Calculated properties

r2SCAN+rVV10 gives 2H-MoSe2 (P63/mmc) an equilibrium volume at 300 K of 20.82 Å³ per atom, a crystal density (300 K) of 6.75 g/cm^3, a static bulk modulus B0 of 38 GPa, a bulk modulus of elasticity at 0 K of 37 GPa, a bulk modulus of elasticity at 300 K of 35 GPa and a Cp(300 K) of 68.7 J/(mol K). Experimentally, MoSe2 (P63/mmc) has a density of 6.9 g/cm³, a bulk modulus of 45.7 GPa and a heat capacity of 70.59 J/(mol K) (298.15 K, adiabatic calorimetry). r2SCAN gives LaMn4Al8 (I4/mmm) an equilibrium volume at 300 K of 16.45 Å³ per atom, a crystal density (300 K) of 4.46 g/cm^3, a static bulk modulus B0 of 84 GPa, a bulk modulus of elasticity at 0 K of 82 GPa, a bulk modulus of elasticity at 300 K of 79 GPa and a Cp(300 K) of 303 J/(mol K). r2SCAN gives CdZn3Se4 (P-43m) an equilibrium volume at 300 K of 24.37 Å³ per atom, a crystal density (300 K) of 5.32 g/cm^3, a static bulk modulus B0 of 61 GPa, a bulk modulus of elasticity at 0 K of 60 GPa, a bulk modulus of elasticity at 300 K of 60 GPa and a Cp(300 K) of 191.2 J/(mol K). r2SCAN gives ZnWO4 (P2/c) an equilibrium volume at 300 K of 11.08 Å³ per atom, a crystal density (300 K) of 7.82 g/cm^3, a static bulk modulus B0 of 158 GPa, a bulk modulus of elasticity at 0 K of 153 GPa, a bulk modulus of elasticity at 300 K of 148 GPa and a Cp(300 K) of 113.4 J/(mol K). Measurements on it find a volume of 11.03 Å³/atom (diffraction), a density of 7.872 g/cm³ (sanmartinite (wolframite type), 298 K, X-ray density, X-ray diffraction), a bulk modulus of 145 GPa (wolframite, powder, high-pressure x-ray diffraction) and a heat capacity of 125.5 J/(mol K) (298 K).